1. Ti2VFe3C in I4_1/amd, No. 141: DFT-r2SCAN formation energy per atom -0.34 eV atom⁻¹
2. ordered Ga0.5Al0.5P in P-4m2, No. 115, +3.6% biaxial strain parallel to (110), zero out-of-plane strain: DFT (LDA) (remark: doubtful) electron effective mass m* 0.34 m_0
3. ScSbSeTe2 in R3m, No. 160, 2D form, 1-layer slab: PBE+D3(BJ) cleaving energy 0.50 J/m2
4. rubidium auride in Pm-3m, No. 221: revPBE+D3(BJ) theoretical band gap 0.51 eV
5. ThCl4 in I41/a: DFT-r2SCAN crystal density 4.54 g/cc, decomposition energy (negative if stable) -431 meV/atom, cohesive energy E_c 4.75 eV atom⁻¹ [experimental value: density 4.64 g/cm³ (tetragonal); ThCl4 (I41/amd): cohesive energy 4.75 eV per atom (heats of formation)]
6. WSiC2 in P3m1, No. 156: DFT-PBEsol (remark: without LO-TO splitting) highest phonon wavenumber at q = 0 (without LO–TO splitting) 780 cm⁻¹
7. WMoS2Te2 in Cm, sheet, 1 layer: PET-MAD-S 1.6+D3(BJ) (machine-learned potential) cleaving energy 0.49 J/m2
8. Tb3Ni4Cd2 in Immm, No. 71: DFT-r2SCAN cell volume per atom 19.2 Å³/atom
9. LaIr3Si2 in Cccm, No. 66: DFT-r2SCAN net magnetization 0.00 μB per atom
10. LaSnSb4 in P2_1/m, No. 11: DFT-r2SCAN net magnetization 0.00 μB per atom
11. monoclinic ytterbium(III) oxide: DFT-r2SCAN cell volume per atom 13.0 Å³/atom [experimental value: Yb2O3 (Ia-3): volume 14.18 Å³/atom (diffraction)]
12. NaSnF3 in P63mc: DFT-r2SCAN formation energy per atom -2.62 eV atom⁻¹
13. ZrTaNi2P2 in Pmn2_1, No. 31: DFT-r2SCAN crystal density 9.35 g/cc, decomposition energy (negative if stable) 64 meV/atom, cohesive energy E_c 5.93 eV atom⁻¹, density of states at the Fermi level 0.55 per eV per atom
14. KCuTe in P6_3/mmc, No. 194: r2SCAN+rVV10 crystal density 4.56 g/cc, cohesive energy E_c 3.21 eV atom⁻¹
15. NiCuAl in P3m1, No. 156: DFT-PBEsol bulk modulus 152 GPa
16. YAcO2Te in Cmcm, No. 63: DFT-HSE06 theoretical band gap 2.66 eV
17. CsCl-type LiTl, wavelength: 532, thickness: 10: DFT-r2SCAN lowest of the three principal plasma energies 8.92 eV, ratio of the second-largest to the largest principal plasma energy 1, reflectance at 532 nm 94 %, plasmonic quality factor −ε_1/ε_2 at 532 nm 6.86, L* value 97, CIE a* 0.00
18. KNb(BO3)2 in R-3c: r2SCAN+rVV10 crystal density 3.38 g/cc, decomposition energy (negative if stable) 32 meV/atom, cohesive energy E_c 6.45 eV atom⁻¹
19. yttrium hypocarbide in R-3m, No. 166, +3% uniaxial deformation along [0001], cell otherwise fixed: DFT-r2SCAN min. optical phonon freq. at Γ (imag. as negative) 127.7 cm⁻¹
20. Bi4Co3TcO12 in Pmm2: DFT-r2SCAN formation energy per atom -1.25 eV atom⁻¹
21. NaNCO in R3m, No. 160, at 2 gigapascals: DFT-PBE cell volume per atom 14.1 Å³/atom [experimental value: NaNCO (R3m) at ambient pressure: volume 13.93 Å³/atom (diffraction)]
22. BaMg2Ge2 in I4/mmm, No. 139: phonons alone in PBEsol, at 300 K electron MFP at 300 K 8.3 nm
23. Hf2Pd in I4/mmm, No. 139, +1% biaxial strain parallel to (001): DFT-r2SCAN resistivity–mean free path product in the basal plane 11.99 10⁻¹⁶ Ω m², c-axis resistivity scaling figure of merit (ρ_0λ) 13.07 10⁻¹⁶ Ω m², strain energy 2.288 meV/atom, mean biaxial stress (tension positive) 1.904 GPa
24. wurtzite ZnO in P63mc: DFT-PBEsol cell volume per atom 11.9 Å³/atom [experimental value: volume 11.90 Å³/atom (298 K, diffraction)]